{"compound": "Ca2Ga2As", "space_group": "P-3m1", "method": "r²SCAN", "signed spin polarisation of the current (majority +, minority −) [%]": 0.0, "lowest plasma frequency ωp along any direction [eV]": 1.86, "largest plasma energy ħω_p along any direction [eV]": 1.92, "ρ0λ [10⁻¹⁶ Ω m²]": 50.1, "best-axis resistivity scaling figure of merit ρ0 × λ [10⁻¹⁶ Ω m²]": 45.3, "ρ0λ along the worst transport axis [10⁻¹⁶ Ω m²]": 63.8}
{"compound": "FeRuB2O6", "space_group": "P-1", "method": "r2SCAN+U", "magnetic moment per atom [Bohr magnetons per atom]": 0.00}
{"compound": "CoFe3Mn", "space_group": "P4/mmm", "method": "r²SCAN", "E_form [eV/atom]": -0.05}
{"compound": "Bi2CdSr", "space_group": "I4/mmm", "method": "r²SCAN", "magnetic moment per atom [Bohr magnetons per atom]": 0.00}
{"compound": "KBrO3", "space_group": "R3m", "method": "r²SCAN", "highest piezoelectric coupling k² for thickness-longitudinal vibration [%]": 39.8, "highest longitudinal piezoelectric charge constant [pC/N]": 44.7, "largest e33 over all crystal orientations [C m⁻²]": 0.87, "largest thin-film transverse piezoelectric coefficient e31,f [C m⁻²]": 0.28, "highest longitudinal piezoelectric g constant [mV m/N]": 535.9, "maximum energy harvesting figure of merit e31,f²/ε [GPa]": 0.9}
{"compound": "CuLuYbSe3", "space_group": "Cmcm", "system": "U: 5, valence: 2", "method": "r2SCAN+U, with Yb²⁺ and U = 5 eV", "uppermost filled 4f level position calculated with r2SCAN + Hubbard U [eV]": -0.4}
{"compound": "KH3F4", "space_group": "R-3c", "method": "r²SCAN", "magnetic moment per atom [Bohr magnetons per atom]": 0.00}
{"compound": "L-SbOF", "measured": "volume 16.62 Å³/atom (diffraction)", "method": "r²SCAN", "volume [Å^3/atom]": 17.7}